DFT results

BeInAlTeSe3 [P1], at 6 GPa
functional: r2SCAN meta-GGA
lowest optical phonon frequency at Γ (imaginary shown as negative): 69.36 cm⁻¹
relative permittivity εr (electronic contribution, averaged over directions): 6.907
static refractive index n(0) averaged over directions: 2.628

Au3Mg4Sn [R-3m, #166]
functional: r2SCAN meta-GGA
plasma energy ħω_p: 7.64 eV
rms electron group velocity at EF: 12.5 ×10⁵ m/s
bulk resistivity × electron mean free path: 11.0 ×10⁻¹⁶ Ω m²
smallest intraband plasma frequency: 7.47 eV
maximum plasma energy ħω_p: 7.96 eV
product of bulk resistivity and mean free path (ρ0λ) along the optimal axis: 10.3 ×10⁻¹⁶ Ω m²

GaIn7O12 [C2/c, #15], magnesium incorporated on the indium sublattice (Mg_In), Wyckoff site 4a, x = 0, y = 0, z = 0
functional: r2SCAN with HSE06 band edges
remark: further charges may be stable
unpaired electron count at charge 0: 1
unpaired electron count at charge -1: 0.00

stannite Cu2HgSe4Sn
functional: r2SCAN meta-GGA
density of states at the Fermi level with spin-orbit coupling: 0.003 per eV per atom

AlCuSTe [Cc, #9]
functional: r2SCAN + SOC
thermopower S (undoped, T = 900 K): -524 uV/K

B2Ir7Lu3 [R-3m, #166]
functional: r2SCAN meta-GGA
calculated energy band gap: 0.00 eV

FO2Sr3 [Cmcm, #63]
functional: r2SCAN meta-GGA
plasma energy ħω_p: 1.81 eV
rms electron group velocity at EF: 4.70 ×10⁵ m/s
bulk resistivity × electron mean free path: 73.1 ×10⁻¹⁶ Ω m²
smallest intraband plasma frequency: 1.00 eV
maximum plasma energy ħω_p: 2.78 eV
product of bulk resistivity and mean free path (ρ0λ) along the optimal axis: 33.9 ×10⁻¹⁶ Ω m²

As2Hf3P2Zr [P3m1, #156]
functional: r2SCAN meta-GGA
C11: 217 GPa
C12: 94.0 GPa
C13: 102 GPa
C33: 253 GPa
C44: 130 GPa
C14: 0.2 GPa

Ag2InSnSr [Imm2, #44]
functional: r2SCAN meta-GGA
Vzz(Sr): 2.53 ×10²¹ V/m²
asymmetry parameter of the electric field gradient at Sr: 0.67
absolute value of the nuclear quadrupole coupling constant of strontium: 18.6 MHz
highest Sr NQR frequency: 2.99 MHz
Vzz(In): -3.77 ×10²¹ V/m²
asymmetry parameter of the electric field gradient at In: 0.22

FeAsP [Pmn21], at 600 K
functional: r2SCAN meta-GGA
median free path of the heat carriers: 27 nm
median group velocity of heat-carrying phonons: 3.4 km s⁻¹
median lifetime of heat-carrying phonons: 7.7 ps

B2O5Ra2 [P-1, #2]
functional: r2SCAN meta-GGA
valence-band separation Ev1 − Ev2: 0.09 eV

AgGeP3Si [Cm, #8], at T = 600 K
functional: r2SCAN meta-GGA
median free path of the heat carriers: 81 nm
median group velocity of heat-carrying phonons: 2.9 km s⁻¹
median lifetime of heat-carrying phonons: 25 ps

PdAuBi4 [I4/mcm]
functional: r2SCAN+rVV10
interband part of Im ε(ω) at a photon energy of 3 eV: 19
interband part of Im ε(ω) at a photon energy of 5 eV: 6.1

AlAsB5P5 [P3m1, #156], +3% strain along [11-20], no Poisson relaxation
functional: GFN1-xTB (tight binding)
energy difference ΔE with respect to the unstrained lattice: 9.818 meV atom⁻¹
tension-positive uniaxial stress: 7.450 GPa

BaRu4P12 [Im-3]
functional: r2SCAN meta-GGA
interband part of Im ε(ω) at a photon energy of 0.5 eV: 26
interband part of Im ε(ω) at a photon energy of 0.75 eV: 23
interband part of Im ε(ω) at a photon energy of 1 eV: 14
interband part of Im ε(ω) at a photon energy of 1.25 eV: 8.5
interband part of Im ε(ω) at a photon energy of 1.5 eV: 6.9
interband part of Im ε(ω) at a photon energy of 2 eV: 3.6

InWO4 [P21/c], (001) surface, ending in O over O and InW, from the bulk band edges
functional: r2SCAN+U
surface ionisation energy: 5.27 eV

CaCuN [P42/mmc, #131], interstitial hydrogen atom (H_i), at the chemical potential limit most favorable to the defect
functional: r2SCAN with HSE06 band edges
defect formation energy with EF halfway between the VBM and CBM: 1.09 eV

AmBa2CrO6 [Fm-3m, #225]
functional: r2SCAN+U
Cr–O nearest-neighbor distance: 2.01 Å
Am–O nearest-neighbor distance: 2.12 Å
Ba–O nearest-neighbor distance: 2.92 Å

AgAu3La3 [Imm2, #44]
functional: r2SCAN meta-GGA
La 5d contribution to N(EF) in states per eV per La atom: 1.06
La 4f contribution to N(EF) in states per eV per La atom: 0.12
Ag 4d contribution to N(EF) in states per eV per Ag atom: 0.028
Au 5d contribution to N(EF) in states per eV per Au atom: 0.043

CV2 [P-3m1, #164]
functional: DFT-LDA
lowest optical phonon frequency at Γ (imaginary shown as negative): 223.8 cm⁻¹

GeMg2N4Sn [Pmn21, #31], magnesium antisite on the tin site (Mg_Sn)
functional: r2SCAN with HSE06 band edges
spectral width of the emission at room temperature (e⁻ capture, initial q = -1): 0.48 eV

Nd2O2OsP2Ru [P-4m2, #115]
functional: HSE06 hybrid DFT
remark: 4f levels left out
calculated energy band gap: 0.00 eV

In2Ni6Sc3 [Im-3m, #229]
functional: r2SCAN meta-GGA
Sc 3d orbital occupancy per atom: 1.9
band center ε_3d − EF of occupied Sc states: -2.07 eV
Ni 3d orbital occupancy per atom: 8.9
band center ε_3d − EF of occupied Ni states: -2.05 eV
In 5s orbital occupancy per atom: 1.3
band center ε_5s − EF of occupied In states: -6.61 eV

CuIr [P4/nmm, #129]
functional: Meep, on r2SCAN
ER of the wire-grid polarizer (WGP) at 365 nm: 31.9 dB
wire-grid polarizer transmittance at 365 nm: 70 %

Ca3Ag3Ga [C2/m]
functional: r2SCAN meta-GGA
N(EF): 0.60 per eV per atom

tetragonal dimanganese boride
functional: HSE06 hybrid DFT
volume per atom: 11.3 Å3/atom
measured: volume 9.29 Å³/atom (diffraction)

TiVO4 [P-421m]
functional: r2SCAN+U
remark: without LO-TO splitting
highest optical phonon frequency at Γ: 814 cm⁻¹

MgTi5 [P-6m2, #187], (11-20) surface, 5.8 Å thick
functional: r2SCAN+rVV10
calculated energy band gap: 0.00 eV

Bi2Cs2NpS6 [C2/m, #12]
functional: r2SCAN+rVV10
E above hull: 0.0 meV atom⁻¹
crystal binding energy relative to isolated atoms: 3.92 eV atom⁻¹
density: 5.26 g/cm^3
SOC-corrected formation energy: -1.140 eV atom⁻¹

YNb0.65Ta0.35O4 [C2/c], random alloy
functional: r2SCAN meta-GGA
enthalpy of mixing: 0.3 meV atom⁻¹
alloy interaction parameter: 0.008 eV per shared site
density: 6.23 g/cm^3
volume expansion relative to Vegard's rule: 0.0 %

B2O6RhSr [R-3, #148]
functional: r2SCAN meta-GGA
saturation magnetization: 0.10 T
DOS spin polarization at EF: -100 %

DyNbO6Sr2 [P21/c, #14], europium incorporated on the dysprosium sublattice (Eu_Dy)
functional: r2SCAN with HSE06 band edges
spectral width of the emission at room temperature (e⁻ capture, initial q = +1): 0.54 eV